{"formula": "alpha-ErLiO2", "xc": "the Hubbard-I limit (on PBEsol, with multiplets scaled to measurement)", "f-ion valence in the Hubbard-I approximation": 3, "energy to transfer an electron from the valence band to the f shell (Hubbard-I) [eV]": 6.5}